Within r2SCAN, Cs3Rb3MgF8 (space group R-3m) is found to have a theoretical least direct gap of 5.21 eV.
Within r2SCAN+rVV10, BiAsO4 (space group P21/c) is found to have a magnetic moment of 0.00 μB/atom.
IrSi on top of 6H-SiC(000-1) was studied in r2SCAN with HSE06 band edges (remark: this method failed its lab check), where its electron barrier equals 1.91 eV and its hole barrier equals 1.00 eV.
Y5Cu4Al (space group P4/mmm) was studied in LDA (remark: doubtful: it includes the strain energy of another functional's geometry), where its formation energy equals -0.24 eV/atom.
Mg3La4Y (space group P4/mmm) was studied in AM05, where its density of states within about 0.4 eV of the Fermi level equals 1.205 states/eV per atom.
Mo(110) (Im-3m) on top of BaTiO3(100) (P4mm) was studied in r2SCAN+rVV10 (remark: this method failed a lab check: work of separation), where its work of separation equals 2.27 J/m².
Sr2Sn2Bi (space group Cmmm) was studied in PBEsol (remark: without LO-TO splitting), where its highest zone-center phonon equals 174 cm-1.
Zr5GeSb2 (space group I4/mcm) was studied in r2SCAN, where its absorption of a small sphere in water (400 to 700 nm) equals 16 μm²/μm³ and its absorption of a small sphere in water (700 to 1350 nm) equals 6.3 μm²/μm³.
Within r2SCAN, Ba2Mg2SnSi (space group P4mm) is found to have a colour CIELAB (L*) of 76, a colour CIELAB (a*) of 0.00, a colour CIELAB (b*) of 3 and a colour CIELAB (C*) of 3.
Within r2SCAN, ZnAl2SnAs4 (space group I-42m) is found to have a magnetic moment of 0.00 μB/atom.
Within r2SCAN, Ti5NbN6 (space group C2/m) is found to have a reflectance (450 nm) of 46 %, a reflectance (550 nm) of 80 %, a reflectance (633 nm) of 88 % and a reflectance (650 nm) of 89 %.
Within r2SCAN, Nb2CP (space group P63/mmc) (remark: metallic, and in good metals electrons carry most of the heat) is found to have an electronic thermal conductivity by Wiedemann Franz at 300 K of 40 W/(m K), a bulk over shear modulus of 1.58, a longitudinal sound speed of 7.86 km/s, a transverse sound speed of 4.60 km/s, a mean sound speed of 5.10 km/s, a Debye temperature of 635 K and a minimum lattice thermal conductivity of 1.7 W/(m K).
Within PET-OMat-S (machine-learned potential), V2CoSn (space group Immm) is found to have a lowest optical phonon at the zone centre (negative if imaginary) of 139.0 cm⁻¹.
Sr2CaIrO6 (space group P21/c) was studied in PBEsol (remark: not the ground state), where its density of states within about 0.4 eV of the Fermi level equals 0.348 states/eV per atom and its spin polarisation near the Fermi level equals 25.33 %.
NaNi4(PO4)3 (space group Pnnm) was studied in r2SCAN+U, where its effective density of valence states at 300 K equals 1.7e+20 per cm³, its distance to the next valence band of its spin equals 0.00 eV and its distance to the valence top of the other spin equals 0.31 eV.
Hf2RuN3 (space group Immm) was studied in PBEsol (remark: without LO-TO splitting), where its highest zone-center phonon equals 611 cm-1.
Within r2SCAN, Sr3AlN3 (space group P21/c) is found to have an elastic constant (C11) of 136 GPa, an elastic constant (C12) of 54.3 GPa, an elastic constant (C13) of 72.4 GPa, an elastic constant (C22) of 135 GPa, an elastic constant (C23) of 53.3 GPa and an elastic constant (C33) of 149 GPa.
Within r2SCAN, the (10-10) surface of Au5Al (space group P-62m) (17.2 Å film) (remark: doubtful: it includes the strain energy of another functional's geometry) is found to have a surface energy of 0.96 J/m2.
GaPSe4 (space group P-42c) (pressurized to 1 GPa) was studied in GLLB-SC, where its theoretical smallest direct gap equals 2.739 eV.
Within HSE06, RbICl4 (space group I4/mcm) is found to have a theoretical band gap of 3.46 eV.
Within HSE06, NaOCN (space group R3m) is found to have an electronic permittivity of 2.12, a refractive index of 1.46, a birefringence of 0.247, a reflectance below the gap of 0.034 and an electronic polarisability of 3.61 Å³ per formula unit. Measurements on it find a refractive index of 1.629 (powder, at 589 nm, along c, grain immersion).
body-centered cubic Rb was studied in r2SCAN, where its volume equals 94.9 Å³/atom. In experiments on Rb (Im-3m), the volume is 87.10 Å³/atom (5 K, diffraction).
Np2H2TeS (space group P-3m1) was studied in r2SCAN, where its energy above hull equals 14 meV/atom, its cohesive energy equals 4.47 eV/atom, its density equals 9.35 g/cm³ and its formation energy with spin-orbit coupling equals -1.301 eV/atom.
Within r2SCAN, YHfRh (space group Imma) is found to have a formation energy of -0.59 eV/atom.